Calculated properties

PET-MAD, by thermodynamic integration gives orthorhombic LaScO3 [Pnma] a melting temperature from a universal interatomic potential of 2372 K, a heat of fusion by a universal potential of 120.5 kJ/mol and a ΔV/V on melting (uMLIP) of 14.8 %. As measured, it has a melting point of 2660 K. a learned potential, harmonic, at constant volume, on a structure that the potential relaxed and DFT didn't gives ZrHfSr2O6 [P2_1/c] a harmonic heat capacity at 298 K by a learned potential of 203 J/(mol K). PET-MAD, harmonic (on a structure that the potential relaxed and DFT didn't) predicts that Tl2PdNa [P4/mmm] has a MLIP ratio of the top to the bottom of the first phonon gap (1 if gapless) of 1, an EZP (ML potential) of 15.1 meV per atom, a S_vib (298 K, MLIP) of 212.4 J/(mol K) and a harmonic heat capacity at 298 K by a learned potential of 98.0 J/(mol K). a learned potential, harmonic, on a structure that the potential relaxed and DFT didn't predicts that GeIr2OsSe5 [Pca21] (element: Ge) has a MLIP ratio of the top to the bottom of the first phonon gap (1 if gapless) of 1.08, an EZP (ML potential) of 36.9 meV per atom, a S_vib (298 K, MLIP) of 257.4 J/(mol K), a centroid of the Ge partial VDOS from a machine-learned force field (MLFF) of 220 cm-1 and a single-axis rms vibrational amplitude of germanium at 298 K with a machine learning interatomic potential of 0.060 Å. DFT-PBEsol gives rock salt MgO a coefficient of linear expansion at 300 K averaged over the three principal axes of 10.73 ×10⁻⁶ K⁻¹, a Grüneisen parameter at 300 K of 1.570, a Cp (300 K) of 37.70 J/(mol K) and an absolute entropy at 298.15 K of 27.48 J/(mol K). Experiment gives MgO (Fm-3m) a linear thermal expansion coefficient of 13.5 10⁻⁶/K (approximate), a Grüneisen parameter of 1.54 (300 K, from measured expansion), a heat capacity of 37.2 J/(mol K) (300 K) and a standard entropy of 26.95 J/(mol K) (298 K, microcrystal). a learned potential, quasi-harmonic to first order, at constant pressure, on a structure that the potential relaxed and DFT didn't gives IrLuC2 [Amm2] a heat capacity at constant pressure at 300 K by a learned potential of 76.8 J/(mol K). r2SCAN, harmonic, at constant volume predicts that ZrMgGe [Pnma] (element: Ge) has a harmonic phonon specific heat Cph at 298 K using the r2SCAN functional of 69.0 J/(mol K). PET-OMAD-S (machine-learned potential) predicts that BiSr2 [I4/mmm] has an absolute entropy at 298.15 K of 151.50 J/(mol K). DFT-PBEsol gives scheelite-type PbWO4 [I41/a] a coefficient of linear expansion at 300 K averaged over the three principal axes of 14.25 ×10⁻⁶ K⁻¹, a Grüneisen parameter at 300 K of 1.427, a Cp (300 K) of 120.18 J/(mol K) and an absolute entropy at 298.15 K of 165.24 J/(mol K). As measured, PbWO4 (I41/a) has a linear thermal expansion coefficient of 8.13 10⁻⁶/K (scheelite, in the basal plane, 303 K, X-ray powder diffraction), a heat capacity of 119.64 J/(mol K) (298 K) and a standard entropy of 168 J/(mol K) (298 K). harmonic phonons (r2SCAN+U, with PBEsol+U's Born charges) gives MnLi4OF4 [I4/mmm] a r2SCAN+U top-to-bottom frequency ratio of the first phonon gap (1 if gapless) of 1, a r2SCAN+U ZPE of 54.8 meV per atom, a vibrational contribution to the entropy at T = 298 K from r2SCAN with a Hubbard U correction of 210 J/(mol K) and a harmonic lattice specific heat at T = 298 K at the r²SCAN+U level of 208 J/(mol K). DFT-PBEsol gives rock salt LaSb a coefficient of linear expansion at 300 K averaged over the three principal axes of 10.10 ×10⁻⁶ K⁻¹, a Grüneisen parameter at 300 K of 1.434, a Cp (300 K) of 49.66 J/(mol K) and an absolute entropy at 298.15 K of 87.14 J/(mol K). DFT-PBEsol gives ordered Al0.25In0.75P [P-43m] a coefficient of linear expansion at 300 K averaged over the three principal axes of 4.089 ×10⁻⁶ K⁻¹, a Grüneisen parameter at 300 K of 0.573, a Cp (300 K) of 44.40 J/(mol K) and an absolute entropy at 298.15 K of 58.92 J/(mol K). PBEsol, quasi-harmonic to first order, at constant pressure, with the electrons' part, if any gives Pd5MgAs [P4/mmm] a Cp at 300 K (PBEsol) of 170.1 J/(mol K). DFT-PBE gives zinc blende ZnSe (at 3 GPa) a coefficient of linear expansion at 300 K averaged over the three principal axes of 5.935 ×10⁻⁶ K⁻¹, a Grüneisen parameter at 300 K of 0.719, a Cp (300 K) of 47.40 J/(mol K) and an absolute entropy at 298.15 K of 72.60 J/(mol K). In the lab, ZnSe (F-43m) at ambient pressure shows a linear thermal expansion coefficient of 7.7 10⁻⁶/K (Kodak Irtran 4), a Grüneisen parameter of 0.75 (high-temperature value, thermal expansion), a heat capacity of 49 J/(mol K) (polycrystal, CVD) and a standard entropy of 16.8 cal/(mol K) (298 K). DFT-PBEsol predicts that AlB2-type TaB2 [P6/mmm] has a coefficient of linear expansion at 300 K averaged over the three principal axes of 6.093 ×10⁻⁶ K⁻¹, a Grüneisen parameter at 300 K of 1.912, a Cp (300 K) of 50.34 J/(mol K) and an absolute entropy at 298.15 K of 47.61 J/(mol K). Experiment gives it a linear thermal expansion coefficient of 8.2 10⁻⁶/K, a heat capacity of 48.12 J/(mol K) (AlB2 type) and a standard entropy of 44.4 J/(mol K) (298 K). DFT-PBEsol gives hcp Ru (at 4.5 GPa) an absolute entropy at 298.15 K of 26.88 J/(mol K). Measurements on Ru (hcp, P63/mmc) at ambient pressure find a standard entropy of 28.9 J/(mol K) (298 K). PET-OMAD-S (machine-learned potential) predicts that GaCaGeH [P3m1] has a frequency of the lowest Γ-point optical mode (negative values denote imaginary frequencies) of 143.4 cm-1, a coefficient of linear expansion at 300 K averaged over the three principal axes of 24.11 ×10⁻⁶ K⁻¹, an α⊥c(300 K) of 5.597 ×10⁻⁶ K⁻¹, an αc at 300 K of 61.15 ×10⁻⁶ K⁻¹, a Grüneisen parameter at 300 K of 1.873 and a Cp (300 K) of 81.28 J/(mol K). DFT-PBEsol gives Al2InSbAs2 [I-4m2] a frequency of the lowest Γ-point optical mode (negative values denote imaginary frequencies) of 57.43 cm-1, a coefficient of linear expansion at 300 K averaged over the three principal axes of 4.460 ×10⁻⁶ K⁻¹, a Grüneisen parameter at 300 K of 0.559, a Cp (300 K) of 137.94 J/(mol K) and an absolute entropy at 298.15 K of 200.88 J/(mol K). PBEsol, harmonic gives Be8Zr9Si4Te3 [P-62m] a PBEsol first phonon gap edge ratio (upper/lower, 1 if gapless) of 1.29, a ZPE (PBEsol) of 57.6 meV per atom and a harmonic lattice entropy at 298 K from PBEsol phonons of 535 J/(mol K). DFT (LDA) predicts that rock-salt PbSe [Fm-3m] has a coefficient of linear expansion at 300 K averaged over the three principal axes of 16.40 ×10⁻⁶ K⁻¹, a Grüneisen parameter at 300 K of 1.951, a Cp (300 K) of 50.46 J/(mol K) and an absolute entropy at 298.15 K of 98.52 J/(mol K). In the lab, PbSe (Fm-3m) shows a linear thermal expansion coefficient of 20 10⁻⁶/K (NaCl type), a Grüneisen parameter of 2 (powder, 298 K, thermodynamic), a heat capacity of 50.2 J/(mol K) and a standard entropy of 24.5 cal/(mol K) (NaCl type, 298 K). PET-OMAD-S (machine-learned potential) predicts that InSc2N3 [I4/mmm] has an absolute entropy at 298.15 K of 111.90 J/(mol K). DFT (LDA) predicts that NaCl-type CaSe has a coefficient of linear expansion at 300 K averaged over the three principal axes of 13.63 ×10⁻⁶ K⁻¹, a Grüneisen parameter at 300 K of 1.454, a Cp (300 K) of 48.18 J/(mol K) and an absolute entropy at 298.15 K of 67.62 J/(mol K). Experiment gives CaSe (Fm-3m) a heat capacity of 11.5 cal/(mol K) (298.15 K) and a standard entropy of 67 J/(mol K) (single crystal, 298 K). DFT-PBEsol gives ordered Sc0.75Al0.25N [Imm2] a coefficient of linear expansion at 300 K averaged over the three principal axes of 6.780 ×10⁻⁶ K⁻¹, a Grüneisen parameter at 300 K of 1.455, a Cp (300 K) of 36.68 J/(mol K) and an absolute entropy at 298.15 K of 30.08 J/(mol K). PBEsol, quasi-harmonic to first order, at constant pressure, with the electrons' part, if any gives PbTl2Sb [P4/nmm] a Cp at 300 K (PBEsol) of 105.6 J/(mol K).